Values from experiment

Cu4O3 (paramelaconite, tetragonal, I41/amd, Z = 4) by measurement -> unit cell volume 338.7 Å³
MnF2 (rutile, P42/mnm, 6 atoms per cell, 295 K, neutron diffraction) by measurement -> unit cell volume 78.62 Å³
C3H4O (P-1, Z = 4, diffraction) by measurement -> unit cell volume 284.1 Å³
LiF (Fm-3m, Z = 4, X-ray diffraction) by measurement -> unit cell volume 64.96 Å³